DFT results

Crystal & Space group & System & Functional & Remark & Result & expt. \\
\hline
monoclinic NiS$_4$Ti$_2$ & C2/m & - & r2SCAN & - & Ni-3d N(E$_F$) per eV per Ni atom 0.40; Ti-3d N(E$_F$) per eV per Ti atom 0.71; S-3p N(E$_F$) per eV per S atom 0.074 & - \\
triclinic F$_{11}$OV$_3$ & P$\bar{1}$ & - & r²SCAN+U+rVV10 & - & m$_h$* (6° from b) 3.2 m₀; hole effective mass m$_h$* at 6° from the (100) normal 28 m₀ & - \\
orthorhombic GaLa$_3$O$_6$ & Cmc2$_1$ & - & r2SCAN & - & r2SCAN Boltzmann-transport lattice thermal conductivity κ$_l$ along the best-conducting direction at 300 K 4.17 W/(m K) & - \\
trigonal LaO$_6$TiU & P$\bar{3}$1c & - & HSE06 & - & magnitude of the largest U magnetic moment within atomic spheres 0.88 Bohr magnetons & - \\
hexagonal CoIrNb & P6$_3$/mmc & - & r2SCAN & - & average net Bader charge per Nb atom 1.41 e; average net Bader charge per Co atom -0.28 e; average net Bader charge per Ir atom -1.13 e & - \\
BaWO$_4$ (001) on top of GaP (100), fit 2 & - & - & r²SCAN+rVV10 & - & ideal work of separation (W$_{sep}$) 0.832 J/m2; minimum distance across the interface d$_{min}$ 2.10 Å; interface dipole Δ -1.69 eV & - \\
orthorhombic Ba$_2$Bi$_2$Mg & Ibam & - & HSE06 with spin–orbit coupling & - & undoped conductivity σ divided by scattering time τ at 300 K 7.7e-05 ×10¹⁸ per Ω m s; undoped conductivity σ divided by scattering time τ at 600 K 0.031 ×10¹⁸ per Ω m s; undoped conductivity σ divided by scattering time τ at 900 K 0.31 ×10¹⁸ per Ω m s & - \\
gray As & R$\bar{3}$m & - & OFR2 & - & effective isotropic shear modulus μ 36.3 GPa; polycrystalline elastic modulus E 87.5 GPa; Poisson's ratio (polycrystalline average) 0.206; C$_{11}$ 140 GPa; C$_{12}$ 40.0 GPa; C$_{13}$ 27.9 GPa & Young's modulus 75.8 GPa, C11 123.6 GPa (295 K, quoted from Pace et al.), C12 19.7 GPa (α-As), C13 64.3 GPa (trigonal, single crystal, 298 K) \\
monoclinic Br$_8$CrFe$_2$ & Cm & - & HSE06 & - & theoretical band gap E$_g$ 1.42 eV & - \\
orthorhombic Cl$_5$CsKNi & Imm2 & - & r²SCAN+rVV10 & - & magnetization M 0.12 μB/atom & - \\
tetragonal FeSb$_2$ & I4/mcm & - & HSE06 & - & near-Fermi-level density of states (DOS, window half-width ≈ 0.2 eV) 0.336 states/eV per atom; spin polarization near the Fermi level 24.22 %; maximum local spin moment 3.202 Bohr magnetons & - \\
tetragonal AlFe$_5$Ga$_2$ & I4/mmm & - & r2SCAN & - & plasma energy 5.56 eV; root-mean-square Fermi velocity 5.17 ×10⁵ m/s; product of resistivity and mean free path 11.2 ×10⁻¹⁶ Ω m²; min. plasma freq. 4.70 eV; highest plasma frequency ω$_p$ in any direction 5.95 eV; product of resistivity and electron mean free path along the most favourable axis 10.1 ×10⁻¹⁶ Ω m² & - \\
tetragonal Mg$_8$Ru & I4/mmm & - & r2SCAN & - & density of states at the Fermi level 0.29 per eV per atom & - \\
ScInAl2N4 & R-3m & - & SOGGA & - & bulk modulus 227 GPa & - \\
monoclinic AuKN$_{12}$ & C2/c & - & r2SCAN & - & electron DOS mass m$_{de}$ 6.3 m₀; N$_c$ at 300 K 4e+20 cm^-3; energy separation to the next conduction band 0.00 eV; effective mass of holes 6.5 m₀; density-of-states mass m$_d$* for holes 12 m₀; effective valence band density of states (300 K) 1e+21 cm^-3 & - \\
In$_{31.7}$Si$_{6.9}$O$_{61.4}$ glass & - & - & r²SCAN+rVV10 & a learned potential made the glass & density (d) 6.080 g/cm^3; E 92.881 GPa; ⟨CN_cation⟩ 5.329; average bond length d$_{avg}$ 2.089 Å; formation energy relative to the pure elements -2.015 eV/atom & - \\
cubic ordered Ga$_{0.75}$Al$_{0.25}$N & P$\bar{4}$3m & - & r2SCAN & - & single-axis r.m.s. amplitude of vibration of N at 0 K 4.8 pm; single-axis r.m.s. amplitude of vibration of N at 300 K 6.0 pm; single-axis r.m.s. amplitude of vibration of Al at 0 K 4.2 pm; single-axis r.m.s. amplitude of vibration of Al at 300 K 5.6 pm; single-axis r.m.s. amplitude of vibration of Ga at 0 K 3.5 pm; single-axis r.m.s. amplitude of vibration of Ga at 300 K 5.6 pm & - \\
orthorhombic IrPdSi$_2$ (010) surface & Pmc2$_1$ & 12.1 Å thick film & vdW-DF & doubtful & electron work function 4.27 eV & - \\
wolframite-type NiMoO4 & P2/c & Au substituting for Ni, 1 in 4 & HISS & not the ground state; doubtful & theoretical maximum bandgap in the neighbourhood of the Fermi energy 1.522 eV & undoped NiMoO4 (P2/c): band gap 1.7 eV (polycrystal, 295 K, optical reflectance edge) \\
Rb6ScS4 & P63mc & - & r²SCAN+rVV10 & - & first-neighbor distance r(Sc–S) 2.45 Å; first-neighbor distance r(Rb–S) 3.36 Å & - \\
tetragonal As$_4$AuCu$_3$La$_2$ & P$\bar{4}$m2 & - & r2SCAN & - & unscreened Drude ħω_p 3.93 eV; minimum Drude plasma frequency over polarization directions 1.20 eV; lowest plasmon energy ħω_pl 14.83 eV; solar absorptance at zero transmittance 46 %; visible light transmittance of a 10 nm film 21 %; spectral width of the hyperbolic regime 0.38 eV & - \\
GaAs/Al$_{0.5625}$Ga$_{0.4375}$As$_{0.8125}$P$_{0.1875}$ heterojunction on GaAs(001) & - & - & HSE06 with spin–orbit coupling & - & CBO (second layer relative to the first layer) 0.226 eV; VBO (first layer relative to the second layer) 0.389 eV; theoretical bandgap of the first layer 1.304 eV; theoretical bandgap of the second layer 1.920 eV & - \\
K4MgTi3S8 & R-3m & u: 5.3, j: 0.68, double counting: fixed, bands: r2scan, kelvin: 600 & r²SCAN+DMFT at 600 K with U = 5.3 eV, J = 0.68 eV and a fixed double counting & - & DMFT magnetic-ion character of the band-edge states (lesser of the two edge values, 0 if there is no gap or a broad band defines it) 0.00 % & - \\
orthorhombic Bi$_2$MgRa$_2$ & Ibam & - & r²SCAN+rVV10 & - & theoretical SOC-corrected minimum direct gap 0.48 eV & - \\